Simulation summary

r²SCAN+U run on LiMnCl3 (P6322, #182) finished: density = 2.80 g/cm³, energy above competing phases = 32 meV/atom
DFT-PBE run on ScInN2 (R-3m, #166) finished: calculated band gap = 1.89 eV
DD-RSH-CAM with spin-orbit coupling run on NaAcPo2 (R-3m) finished: calculated excess of the least direct gap over the band gap by DD-RSH-CAM = 0.35 eV
DFT (r2SCAN) run on Lu2S3 (R-3c), (0001) surface, 6.0 Å film finished: surface ionization energy = 4.88 eV
DFT-PBE run on NaGdO2 (I41/amd) finished: volume = 14.5 Å³/atom [observed: volume = 14.28 Å³/atom (diffraction)]
r²SCAN, static, by perturbation theory run on NaLi2VO4 (I-42m) finished: powder-averaged static d = 2.38 pm/V, largest static d for like polarisations = 3.25 pm/V
PW91 run on TaNbAsP (Imm2, #44) finished: density of states within about 0.4 eV of the Fermi level = 0.230 states/eV per atom
r²SCAN+rVV10 run on Lu2MgPo4 (P2/m, #10) finished: density = 8.73 g/cm³, cohesive energy = 4.00 eV/atom
PBEsol+DMFT at 600 K with a fixed double counting, paramagnetic run on Fe3CoB2 (Fmm2, #42), double counting: fixed, kelvin: 600 finished: paramagnet's gap by DMFT = 0.0 eV, mass enhancement by DMFT = 2.4, electronic heat capacity coefficient γ by DMFT, per formula unit = 79.3 mJ/(mol K²), paramagnet's largest lasting local moment along one axis by DMFT = 1.3 μB, largest instantaneous local moment along one axis by DMFT = 2.11 μB
DFT (r2SCAN) run on LiPd (Cmmm, #65) finished: density = 6.83 g/cm³, energy above competing phases = 21 meV/atom, cohesive energy = 3.23 eV/atom, states at Fermi level = 0.27 per eV per atom
r²SCAN+U run on MgMnCl4 (P21212, #18) finished: spin polarisation of a current along its best direction = 0.0 %, largest altermagnetic splitting = 0.00 eV, mean altermagnetic splitting = 0.000 eV, lead of the best altermagnetic order over the best other = -0.3 meV per magnetic atom
DFT (r2SCAN) run on MgMnNiGa (F-43m, #216) finished: magnetic moment = 1.04 μB/atom